DFT results

crystal  symmetry  system  measured  theory  remark  result
HfSiO₄(110) [I4₁/amd]/CaTe(100) [Fm3̄m]  -  -  -  r2SCAN+rVV10 with HSE06 band edges  -  ΔEv (HfSiO₄ relative to CaTe) -4.51 eV; ΔEc (HfSiO₄ relative to CaTe) 0.75 eV
HfIn  P2/m, monoclinic  -  -  r2SCAN  -  formation energy -0.2 eV atom⁻¹
OsCuC₅N₆O  I4mm, tetragonal  -  -  r2SCAN  -  strong-absorption onset (α = 10 μm⁻¹) 3.293 eV; reflectance R at λ = 589 nm 9.636 %; 589 nm refractive index 1.900; optical extinction coefficient at a wavelength of 589 nm 0.012; 193 nm refractive index 1.663; optical extinction coefficient at a wavelength of 193 nm 1.086
amorphous 78.8HfO₂·16.4Y₂O₃·4.8Sc₂O₃  -  -  -  r2SCAN with HSE06's shift  a learned potential made the glass  calculated Eg (Tauc) 5.527 eV; n (λ = 633 nm) 2.078
Nb₆C₅(021) [C2/m]/Cu₃Sn(100) [Pmmn] stack  -  -  -  r2SCAN+rVV10  -  work of interfacial separation 2.78 J m⁻²; shortest interatomic distance across the interface 1.98 Å; work function of Nb₆C₅ minus that of Cu₃Sn -1.21 eV
cadmium metaarsenate  P3̄1m, trigonal  T = 600 K  -  r2SCAN  -  median group velocity of heat-carrying phonons along the direction of lowest thermal conductivity 2.2 km/s; median τph (heat carriers, lowest-κ direction) 5.4 ps
lead fluoride sulfate  C2/c, monoclinic  N incorporated on the O sublattice (N_O), 8f site at (0.09, 0.36, 0.29)  -  r2SCAN with HSE06 band edges  -  N_unpaired (q = +1) 2; N_unpaired (q = 0) 1; N_unpaired (q = -1) 0.00
ThPtSi  I4₁md, tetragonal  -  -  r2SCAN  -  lightness in the CIE L*a*b* color space 71; CIELAB a* -1; CIELAB yellow-blue coordinate b* 1; C* (CIELAB color) 2
Zr₂AlN MAX phase  -  O interstitial (Oᵢ)  -  r2SCAN  -  O–host binding energy for a single guest atom 4.36 eV; effective volume of one added oxygen atom 1.8 Å³; net cell magnetic moment change ΔM for one added O atom 0.00 Bohr magnetons
potassium yttrium polyphosphate  C2/c, monoclinic  T = 300 K  -  r2SCAN  -  50% thermal conductivity accumulation frequency 64 cm^-1; 90% thermal conductivity accumulation frequency 454 cm^-1
Ag₄TiTe₄  I4̄2m, tetragonal  -  -  HSE06  doubtful: it includes the strain energy of another functional's geometry  formation energy -0.4 eV atom⁻¹
MnSnVO₆  P4₂nm, tetragonal  -  -  r2SCAN+U+rVV10  -  total magnetic moment per atom 0.4 Bohr magnetons per atom
M-yttrium orthotantalate  C2/c, monoclinic  -  band gap = 5.0 eV (transmittance)  HSE06  -  calculated direct gap Eg^dir 5.91 eV
Ti₁₂PdZn₃  P4/mmm, tetragonal  -  -  r2SCAN  -  PDOS(EF) of titanium 3d orbitals per eV per atom of Ti 1.04; PDOS(EF) of palladium 4d orbitals per eV per atom of Pd 0.26; PDOS(EF) of zinc 3d orbitals per eV per atom of Zn 0.022
Hg₂SnSiAs₄  I4̄, tetragonal  -  -  r2SCAN  -  a 6.024 Å; unit-cell edge length c 11.57 Å; density ρ 6.702 g/cm³; mean nearest-neighbour distance 2.477 Å; minimum first-shell distance around Sn 2.629 Å; distance from tin to the furthest atom in its first coordination sphere 2.629 Å
Lu₄HfGe₂O₁₂  Cm, monoclinic  -  -  r2SCAN  -  max. principal κL (300 K, BTE, r2SCAN) 13.08 W m⁻¹ K⁻¹
SrGa2GeO6  C2/c  -  -  HSE06  -  calculated band gap Eg 4.3 eV
ordered Ba₂.₅Sr₁.₅Au  Ibam, orthorhombic  -  -  r2SCAN  -  Fermi-level density of states g(EF) in the presence of SOC 0.79 per eV per atom
Al₂GeO₄(OH)₂  C2/c, monoclinic  -  -  r2SCAN  -  calculated direct gap Eg^dir 5.14 eV
antifluorite Na2Se  Fm-3m  -  -  HSE06  -  calculated direct gap Eg^dir 2.95 eV
BiSbTe  Pnma, orthorhombic  -  -  r2SCAN + SOC  The undoped crystal's own electrons and holes change the coefficient by 10 μV/K or more up to 10²⁰ per cm³ at 300 K, up to 10²⁰ at 600 K and up to 10²¹ at 900 K, and the second set's often at heavier doping and lower temperature too. Those values, of which some even have their sign reversed, hang on the overlap, and on giving electrons and holes the same relaxation time. r2SCAN can close a real gap. HSE06 gives these bands no gap  intrinsic carrier density at 300 K 5.9e+19 cm^-3; intrinsic carrier density at 600 K 1.1e+20 cm^-3; intrinsic carrier density at 900 K 1.8e+20 cm^-3
BiHgI  C2/m, monoclinic  -  -  r2SCAN+rVV10  -  EFG tensor eigenvalue Vzz for Bi 41.5 ×10²¹ V/m²; Bi-site field-gradient asymmetry parameter 0.31; magnitude of e²qQ/h at the Bi site 424 MHz; position of the highest-frequency peak in the bismuth NQR spectrum 70.0 MHz; EFG tensor eigenvalue Vzz for I -20.7 ×10²¹ V/m²; I-site field-gradient asymmetry parameter 0.25
LaHfSn₃  P6₃/mmc, hexagonal  -  -  r2SCAN  -  n(Sn 5s) per atom summed over filled states 1.3; tin 5s band centre (filled states only, Fermi level at zero) -7.78 eV; n(Sn 5p) per atom summed over filled states 2.7; tin 5p band centre (filled states only, Fermi level at zero) -2.78 eV
NiAg₂CuO₄  P2/m, monoclinic  +0.5% isotropic strain within the (001) plane  -  r2SCAN  -  a 5.085 Å; lattice parameter b 2.977 Å; unit-cell edge length c 6.395 Å; density ρ 7.203 g/cm³; mean nearest-neighbour distance 1.968 Å; minimum first-shell distance around Ag 2.066 Å